Simulation summary

Calculations on disodium hexahydroxoplatinate [R-3] with r2SCAN+rVV10 yield a bulk modulus B0 of 37 GPa. With r2SCAN meta-GGA, we obtain for Ba2Ga5Sn3 [C2/c] a bulk modulus B0 of 48 GPa. With r2SCAN+rVV10, we obtain for Ba3Bi4 [Fdd2] a bulk modulus B0 of 28 GPa. Calculations on RbHIF7 [P-1] with r2SCAN meta-GGA yield a bulk modulus B0 of 17 GPa. Calculations on dodecacalcium hepta-aluminate [I-4] with r2SCAN meta-GGA yield a bulk modulus B0 of 105 GPa. Calculations on Zr7In3 [C2/m] with r2SCAN meta-GGA yield a bulk modulus B0 of 98 GPa. With r2SCAN meta-GGA, we obtain for ilmenite-type MgGeO3 [R-3] a bulk modulus B0 of 188 GPa. Experiment gives it a bulk modulus of 187 GPa (ilmenite). With GGA-PBEsol, we obtain for 1T-stannic sulfide a bulk modulus B0 of 24 GPa. In the lab, it shows a bulk modulus of 27.9 GPa. With GGA-PBEsol, we obtain for BaAl2ZrO6 [R-3] a bulk modulus B0 of 113 GPa. With GGA-PBEsol, we obtain for SnSiO3 [R3m] a bulk modulus B0 of 180 GPa. Calculations on AgAu5Bi [P4/mmm] with r2SCAN meta-GGA yield a bulk modulus B0 of 106 GPa. With r2SCAN meta-GGA, we obtain for Nb4MnSi [P4/mcc] a bulk modulus B0 of 179 GPa. With r2SCAN meta-GGA, we obtain for MgPd2PtB [P4/mmm] a bulk modulus B0 of 165 GPa. Calculations on Ba4MgSn [P4/mmm] with HSE06 hybrid DFT yield a bulk modulus B0 of 14 GPa. Calculations on Ba5Mg18Si13 [P-62m] with r2SCAN meta-GGA yield a bulk modulus B0 of 53 GPa. Calculations on ScFe2Si2 [Pbcm] with r2SCAN meta-GGA yield a bulk modulus B0 of 147 GPa. With r2SCAN+rVV10, we obtain for Al7Te10 [R32] a bulk modulus B0 of 24 GPa. Calculations on FeCoGe4 [I4/mcm] with r2SCAN meta-GGA yield a bulk modulus B0 of 117 GPa. With GGA-PBEsol, we obtain for K2HfWO6 [Fm-3m] a bulk modulus B0 of 184 GPa. Calculations on ordered Hf0.5Ti0.5Si [C2] with SevenNet-0 (machine-learned potential) yield a bulk modulus B0 of 144 GPa. Calculations on In2MoTeO8 [Cmmm] with r2SCAN meta-GGA yield a bulk modulus B0 of 139 GPa. Calculations on Li3CeSb2 [P-3m1] with r2SCAN meta-GGA yield a bulk modulus B0 of 43 GPa. With r2SCAN meta-GGA, we obtain for CoPS [Pca21] a bulk modulus B0 of 159 GPa. With r2SCAN+rVV10, we obtain for Mn3FeCo4 [P4/mmm] a bulk modulus B0 of 213 GPa.